Computed values

Formula & Symmetry & Case & Theory & Remark & Result & experiment \\
\hline
BaRh$_6$Ga$_{12}$ & R$\bar{3}$m, No. 166 & - & r²SCAN & - & C11 167 GPa; C12 73.6 GPa; C13 81.8 GPa; C33 196 GPa; C44 49.4 GPa; C14 -12.8 GPa & - \\
Cmcm TiSi2(010) on P-3m1 Ge2As2Te5(0001) & - & - & r2SCAN+rVV10 & - & minimum distance across the interface d$_{min}$ 2.68 angstrom; interface dipole Δ -0.546 eV & - \\
cubic Mn$_2$RuSn & F$\bar{4}$3m, No. 216 & under biaxial strain of -1% in the (111) plane & SevenNet-l3i5 (machine-learned potential) & - & minimum optical phonon frequency ω$_{min}$ at the Γ point (imaginary modes negative) 135.6 cm^-1 & - \\
SiSn & Pmma, No. 51 & under biaxial strain of +2.4% in the (001) plane & SCAN0 & - & calculated lowest direct bandgap 0.869 eV & - \\
AgCu$_3$Se$_2$ & C2/m, No. 12 & - & r2SCAN+SOC & doubtful: it includes the strain energy of another functional's geometry & formation energy -0.09 eV atom⁻¹ & - \\
YSbSe3 & P21/m & - & r2SCAN+rVV10 & - & volume 28.4 Å³/atom & - \\
Rb$_2$WI$_2$Br$_4$ & I4/mmm, No. 139 & - & r2SCAN+U+rVV10 & - & V$_{zz}$ at the I nucleus 40.8 ×10²¹ V/m²; electric field gradient asymmetry η at the iodine nucleus 0.00; I quadrupolar coupling constant C$_Q$ (absolute value) 678 MHz; position of the highest-frequency peak in the iodine NQR spectrum 203 MHz; V$_{zz}$ at the Br nucleus 26.3 ×10²¹ V/m²; electric field gradient asymmetry η at the bromine nucleus 0.39 & - \\
Ga$_5$Al$_3$ & C2/m, No. 12 & - & r²SCAN & - & density 5.29 g cm⁻³ & - \\
a-As–Se–S (8 at.% As, 9 at.% Se and 83 at.% S) & - & - & r²SCAN & a learned potential made the glass & static dielectric constant 5.305 & - \\
Mn2FeMoO6 & P1 & - & r2SCAN+U & - & local magnetic moment on Fe 3.88 μ_B; local magnetic moment on Mo -0.41 μ_B & Mn2FeMoO6 (R3): ordered moment 3.4 μB (for Fe, 10 K, powder neutron diffraction), ordered moment 1.1 μB (for Mo, 10 K, powder neutron diffraction) \\
Cd$_2$Mn$_2$SSe$_3$ & P1, No. 1 & - & GGA-PBEsol & - & formation energy -0.45 eV atom⁻¹ & - \\
Sc4RuGa3 & P4/mmm & - & r²SCAN & - & C11 160 GPa; C12 68.6 GPa; C13 75.9 GPa; C33 122 GPa; C44 75.2 GPa; C66 75.1 GPa & - \\
LaYMo$_2$N$_6$ & Amm2, No. 38 & under biaxial strain of -0.75% in the (010) plane & HISS & - & calculated lowest direct bandgap 2.271 eV & - \\
Sr2ZnAl3 & Cm & (010) surface, 4.7 Å film & r²SCAN & - & electron work function 3.14 eV & - \\
BaCu$_9$Ge$_4$ & I4/mcm, No. 140 & - & r²SCAN & - & volume 14.7 Å³/atom & volume 14.91 Å³/atom (diffraction) \\
FeCo$_2$NiN & P4/mmm, No. 123 & - & r²SCAN & - & local magnetic moment on Fe 2.66 μ_B; local magnetic moment on Co 1.53 μ_B; local magnetic moment on Ni 0.83 μ_B; local magnetic moment on N 0.09 μ_B & - \\